Experimental results

Tm6FeSb2 (P-62m, 9 atoms per cell, diffraction) by measurement -> unit cell volume 227.9 Å³, or 25.32 Å³ per atom
LiHg (CsCl type, Pm-3m, Z = 1, 298 K) by measurement -> unit cell volume 35.61 Å³, or 17.81 Å³ per atom
CaB2H10O9 (P-1, 44 atoms per cell, diffraction) by measurement -> unit cell volume 354.9 Å³, or 8.07 Å³ per atom
ZnPbO3 (R3c, hexagonal axes, Z = 6, powder, synchrotron X-ray diffraction) by measurement -> unit cell volume 364.1 Å³, or 12.14 Å³ per atom
NdOsO4 (Pna21, 48 atoms per cell, diffraction) by measurement -> unit cell volume 615.6 Å³, or 12.82 Å³ per atom
Re3As7 (Im-3m, 40 atoms per cell, diffraction) by measurement -> unit cell volume 661.7 Å³, or 16.54 Å³ per atom
ScB12 (UB12 type, Fm-3m, Z = 4, X-ray powder diffraction) by measurement -> unit cell volume 408.8 Å³, or 7.86 Å³ per atom
Tl2Mn2O7 (Fd-3m, Z = 8) by measurement -> unit cell volume 967.6 Å³, or 11.00 Å³ per atom
KHo(MoO4)2 (orthorhombic layered, Pbcn, 48 atoms per cell, single crystal, 273 K, Pbcn setting, single-crystal XRD) by measurement -> unit cell volume 731.5 Å³, or 15.24 Å³ per atom
Na2CaC2O6 (Pbca, 88 atoms per cell, 296 K, diffraction) by measurement -> unit cell volume 1074 Å³, or 12.20 Å³ per atom
SrHg2 (AlB2 type, P6/mmm, 3 atoms per cell) by measurement -> unit cell volume 81.4 Å³, or 27.13 Å³ per atom
TbPO4 (tetragonal, I41/amd, Z = 4) by measurement -> unit cell volume 292.3 Å³, or 12.18 Å³ per atom
Cs (bcc, Im-3m, 2 atoms per cell) by measurement -> unit cell volume 222.8 Å³, or 111.38 Å³ per atom
Pt2Y (C15, Fd-3m, Z = 8) by measurement -> unit cell volume 437.2 Å³, or 18.22 Å³ per atom
Er2Sn2O7 (pyrochlore, Fd-3m, 88 atoms per cell) by measurement -> unit cell volume 1109 Å³, or 12.60 Å³ per atom
SbH10C2I4NO2 (P21/c, 80 atoms per cell, 85 K, diffraction) by measurement -> unit cell volume 1304 Å³, or 16.30 Å³ per atom
KFeSO4F (Pna21, Z = 8, 295 K, diffraction) by measurement -> unit cell volume 934.7 Å³, or 14.61 Å³ per atom
Ti3Pt (A15, Pm-3n, 8 atoms per cell) by measurement -> unit cell volume 127.3 Å³, or 15.92 Å³ per atom
TmTiGe (P4/nmm, 6 atoms per cell, powder X-ray diffraction) by measurement -> unit cell volume 119.1 Å³, or 19.85 Å³ per atom
K2SrTa2O7 (Ruddlesden-Popper type, I4/mmm, 24 atoms per cell) by measurement -> unit cell volume 343.3 Å³, or 14.30 Å³ per atom
C8H9IO2 (Cmc21, Z = 4, 296 K, diffraction) by measurement -> unit cell volume 920.6 Å³, or 11.51 Å³ per atom
Zr2Co4P3 (P-62m, Z = 4, diffraction) by measurement -> unit cell volume 464.3 Å³, or 12.90 Å³ per atom
Ca (Fm-3m, 4 atoms per cell) by measurement -> unit cell volume 172.8 Å³, or 43.20 Å³ per atom
Hf2Cu (I4/mmm, Z = 2, diffraction) by measurement -> unit cell volume 111.8 Å³, or 18.64 Å³ per atom